First-principles data

formula	space group	case	theory	result	experimental value
Fe2NNaO2	Cmc2_1	-	r²SCAN	density 3.90 g/cm³; cohesive energy 4.62 eV/atom	-
SnSi7C8	P3m1	+2.4% biaxial strain in the (0001) plane	r²SCAN+SOC	hole mass (harmonic mean over directions) 0.775 m_e	-
GaInTe4Zn	C2	-3% biaxial strain in the (001) plane	LAK	hole mass (harmonic mean over directions) 0.246 m_e	-
Al6TaW	Cmmm	-	PET-OMat-S (machine-learned potential)	lowest optical phonon at the zone centre (negative if imaginary) 76.08 cm⁻¹	-
HfSiC2	R3m	-	LDA	energy of formation -0.02 eV/atom	-
HNaO5Si2	Pc	-	r²SCAN	density 2.33 g/cm³; cohesive energy 5.51 eV/atom	-
Ga2SeTe2	R-3m	-	HSE06	calculated band gap 0.00 eV	Ga2SeTe2 (defect zincblende, vacancies without long-range order, F-43m): band gap 1.27 eV (optical transmission and reflectance)
rock-salt MgS	-	-	r²SCAN	volume 17.5 Å³/atom	volume 17.61 Å³/atom (diffraction)
GeMgPt	F-43m	-	PBEsol	volume 18.3 Å³/atom	-
Al3NSb2	I-4m2	-	PBE	energy of formation -0.09 eV/atom	-
Sr2GeP4	P-4c2	-	r²SCAN	net moment 0.00 μB/atom	-
CrB-type CaSi	-	-	PBEsol	density of states within about 0.2 eV of the Fermi level 0.463 states/eV per atom; mean Fermi velocity 3.733 10⁵ m/s; Drude plasma energy (mean over directions) 3.030 eV; resistivity times mean free path, ρλ (mean over directions) 24.04 10⁻¹⁶ Ω m²	-
CuI4K3	I-43m	-	r²SCAN+rVV10	static permittivity 6.5	-
O3PbTi	P4mm	+2% biaxial strain in the (001) plane	PBEsol	calculated smallest direct gap 1.849 eV	-
FeMoF6	P2/c	-	r²SCAN+U	density 4.16 g/cm³; energy above competing phases 8 meV/atom	-
GeS2Sb2Te2	I-4m2	-	r²SCAN	energy of formation 0.02 eV/atom	-